At the r2SCAN+U level, ZnNi4O5 (C2/m, no. 12) shows a formation energy of -1.30 eV/atom.

According to PET-MAD-S 1.6 (machine-learned potential), WMoAl2N4 (P3m1) has a formation energy of -0.86 eV/atom.

According to PET-OMAD-S (machine-learned potential), PbSn2Se2Te (P3m1, no. 156) has a formation energy of -0.42 eV/atom.

At the PBEsol level, Li2Cd2Ag (P4/n, no. 85) (2:2 superlattice) shows a formation energy of -0.19 eV/atom.

According to r2SCAN+U, LiMn2(PO4)2 (P21, no. 4) has a formation energy of -2.43 eV/atom.

At the PBEsol level, bertrandite Be4Si2O7(OH)2 shows a formation energy of -2.54 eV/atom.

According to r²SCAN, cesium lead fluorocarbonate (P-6m2, no. 187) has a formation energy of -1.93 eV/atom.

According to r²SCAN, β-niobium subnitride has a formation energy of -1.05 eV/atom. In experiments on Nb2N (P-31m), the formation enthalpy is -255.6 kJ/mol, or -0.8832 eV/atom (298.15 K, combustion bomb calorimetry).

According to HSE06, NbMo2Se4Te2 (P3m1, no. 156) (remark: doubtful: it includes the strain energy of another functional's geometry) has a formation energy of -0.67 eV/atom.

At the r²SCAN level, Dy2O2Se (P-3m1) shows a formation energy of -3.46 eV/atom.

According to LAK, orthorhombic diantimony triselenide has a formation energy of -0.23 eV/atom. As measured, Sb2Se3 (Pnma) has a formation enthalpy of -127.7 kJ/mol (298 K).

At the r2SCAN+U level, Rb2NaMnO4 (P21/m, no. 11) shows a formation energy of -1.82 eV/atom.